Calculated properties

crystal & symmetry & functional & result & lab value \\
\hline
cubic Gd1 Pd3 & Pm-3m & LAK & total magnetic moment per atom 1.79 Bohr magnetons per atom & saturation moment per atom = 1.75 μB (cubic AuCu3 type, 1.8 K, isothermal magnetisation) \\
tetragonal Cd1 F6 Ni2 & P42/mnm & r²SCAN+U & energy separation to the next valence band of the same spin 0.02 eV & - \\